Formula; Space group; Case; Theory; Result; measured
LuAuO2; R-3m; temperature: 300; r2SCAN; "phonon thermal conductivity κph in the direction where it is highest, from the Boltzmann equation with r2SCAN at 300 K 8.40 W/m·K; average lattice thermal conductivity κL at 300 K without isotope scattering (Boltzmann transport equation, r2SCAN) 7.61 W/m·K; four-phonon contribution to the total scattering rate of heat-carrying phonons at 300 K (BTE, r2SCAN) 22 %; phonon MFP at 50% of cumulative κL at 300 K from the Boltzmann transport equation with r2SCAN 24.3 nm"; -
CaYON; P21/c; -; PBE; enthalpy of formation -2.2 eV per atom; -
Zn6P3I2Br; P31m; -; HSE06@PBE; calculated band gap 1.4 eV; -
Zr(HPO3)2; P-3m1; -; vdW-DF3-opt2; "frequency of the highest optical mode at q = 0 neglecting LO–TO splitting 2447 cm^-1; position of the strongest Raman peak between 700 and 1400 cm⁻¹ 1034 cm^-1"; -
anatase HfO2; I41/amd; -; PBEsol; ne − no -0.025; -
YbTaO3; Pnma; -; r2SCAN; enthalpy of formation -3.0 eV per atom; -
BaPtSi3; I4mm; -; r2SCAN; "density ρ 7.01 g cm⁻³; E_hull (compound itself excluded from the hull) 6 meV atom⁻¹; density of states at the Fermi level 0.32 per eV per atom"; -
MgHgS2; P-4m2; -; PET-OMAD-S (machine-learned potential); "Hill-averaged shear modulus GH 15.99 GPa; VRH-averaged elastic modulus E 43.86 GPa; C11 85.66 GPa; C12 38.41 GPa; C13 50.87 GPa; C33 63.43 GPa"; -
BaIBr; P3m1; -; rev-vdW-DF2; "density ρ 4.21 g cm⁻³; E_hull (compound itself excluded from the hull) 153 meV atom⁻¹"; BaIBr (Pnma): density = 5.2 g/cm³ (single crystal, Eu-doped)
Li2Ca; Fm-3m; -; r2SCAN; cell volume per atom 37 A^3/atom; Li2Ca (Fd-3m): volume = 28.94 Å³/atom (diffraction)
MgTeF6; R-3; -; r2SCAN; electronic part of the relative permittivity at the r²SCAN level 2.41; -
YAu; Pm-3m; lattice fixed to that of YCu; PBEsol; "nearest-neighbor distance averaged over all atoms 2.965 Å; ⟨dNN⟩ (Au site, 8-fold coordination) 2.965 Å"; -
Ba2BiRhO6; Fm-3m; -; r2SCAN; "highest magnetic moment on any atom 0.93 μ_B; net magnetization 0.15 T; unsigned degree of spin polarisation at EF 92 %; magnetic energy difference ΔE = E_other − EFM (lowest-energy other order) 17.4 meV per magnetic atom"; -
Na3Nb3O6(BO3)2; Cc; -; r2SCAN; calculated Eg^dir 3.45 eV; -
VWO4; I41md; -; r2SCAN+rVV10; "density ρ 7.67 g cm⁻³; energy of cohesion 6.58 eV per atom; density of states at the Fermi level 0.15 per eV per atom"; -
orthorhombic MgB12C2; -; -; G0W0@r2SCAN; "lowest direct Eg^QP (G0W0 from r2SCAN) 3.31 eV; minimum direct gap minus fundamental gap from G0W0 on top of r2SCAN 0.13 eV"; -
Sr3Ti2Ta2O12; R32; -; r2SCAN; enthalpy of formation -3.3 eV per atom; -
LaAg; Pm-3m; -; rSCAN; "DOS within ~0.2 eV of EF 0.884 states/eV per atom; mean magnitude of the group velocity on the Fermi surface 5.189 10⁵ m/s"; -
D022 VAl3; I4/mmm; -; PBE; enthalpy of formation -0.3 eV per atom; formation enthalpy = -111 kJ/mol (at 298 K, by calorimetry)
HfZrCSi; P4/mmm; -; LDA; "DOS within ~0.2 eV of EF 0.185 states/eV per atom; mean magnitude of the group velocity on the Fermi surface 4.279 10⁵ m/s"; -
K2NbVN4; Pmma; -; r2SCAN+rVV10; cell volume per atom 16 A^3/atom; -
rock-salt MgO; -; -; LDA; calculated smallest valence-to-conduction band gap at the same k-point 4.622 eV; band gap = 7.8 eV (rock-salt, approximate)
CuTiCl6; P-1; -; r2SCAN+U+rVV10; "density ρ 2.91 g cm⁻³; E_hull (compound itself excluded from the hull) 65 meV atom⁻¹"; -
Hf3BPb; Pm-3m; -; PBEsol; incompressibility 129 GPa; -
Rb2SbCl5; I4mm; -; r2SCAN; high-frequency dielectric constant 2.92; -
YVO4; I41/amd; -; r2SCAN; enthalpy of formation -3.3 eV per atom; -
1T-TiTe2; P-3m1; nanosheet, 5-layer; r2SCAN+D3(BJ); cleaving energy 0.5 J/m^2; -
ZrGeO4; I-4m2; at 8 GPa; r2SCAN; orientationally averaged effective hole mass (harmonic average) 4.359 m0; -
MoO3·H2O; P21; -; r2SCAN+rVV10; "density ρ 3.87 g cm⁻³; energy of cohesion 4.81 eV per atom"; H2MoO4 (phase not stated): density = 3.112 g/cm³
Cs2InGaF6; Fm-3m; -; r2SCAN+rVV10; magnetization M 0.0 μ_B/atom; -
InBr; Cmcm; -; r2SCAN+rVV10; "dimensionless Fröhlich parameter α (electrons) 1.64; large-polaron binding energy Ep (electrons) 25.8 meV; Fröhlich coupling constant for holes 1.83; hole Fröhlich polaron binding energy E_pol 28.9 meV; ⟨ħω_LO⟩ 15 meV; zero-frequency permittivity ε(0) used in polaron modelling 46.3"; -
Rb2LiAsO4; Cmc21; -; r2SCAN; enthalpy of formation -1.9 eV per atom; -